Calculated properties

Formula & Space group & System & expt. & Theory & Remark & Result \\
\hline
CoIn$_{2}$TeO$_{8}$ & Cmmm & at 300 K & - & r2SCAN+U & - & grain-interior phonon thermal conductivity parallel to a at 100 nm grain size 8.1 W m-1 K-1; lattice thermal conductivity along the b axis within a single 100 nm grain 6.2 W m-1 K-1; intragranular κ$_{lat}$ along the c axis (grain size 100 nm) 7.4 W m-1 K-1 \\
Mg$_{2}$Zr$_{2}$PdAuIn$_{2}$ & P$\bar{4}$m2 & - & - & DFT (r2SCAN) & doubtful & alloy formation enthalpy from the F$\bar{4}$3m parent compounds MgZrPdIn and MgZrAuIn -8.079 meV per atom \\
Ba2YZrO6 & C2/m & -2.4% biaxial strain in the (001) plane & - & DFT (r2SCAN) & without LO-TO splitting & highest phonon wavenumber at q = 0 (without LO–TO splitting) 738 1/cm \\
Cu2MoSe4 & P-42m & N on Se's site & - & r2SCAN+rVV10 with HSE06 band edges & - & number of unpaired electrons in the 0 charge state 1; number of unpaired electrons in the -1 charge state 0.00 \\
AgMg$_{2}$InSe$_{4}$ & Cm & Va$_{In}$ & - & r2SCAN+rVV10 with HSE06 band edges & - & number of unpaired electrons in the -1 charge state 0.00; number of unpaired electrons in the -2 charge state 1 \\
La2BiF11 & Ibam & - & - & DFT (r2SCAN) & - & mean net atomic charge of La from Bader analysis 2.42 e; mean net atomic charge of Bi from Bader analysis 3.06 e; mean net atomic charge of F from Bader analysis -0.72 e \\
monoclinic Ga$_{2}$O$_{3}$ & - & F$_{O}$–N$_{O}$ & - & hybrid DFT (HSE06) & F_O–N_O(+4) may not be converged & complex binding energy for (F$_{O}$-N$_{O}$)$^{4+}$ from F$_{O}^{+}$ + N$_{O}^{3+}$ (positive means attraction) -1.15 eV \\
Cu3AsS4 & P-43m & +2% uniaxial strain along [110] & unstrained Cu3AsS4 (Pmn21): volume = 18.37 Å³/atom (diffraction) & OFR2 & - & volume 18.1 Å³ per atom \\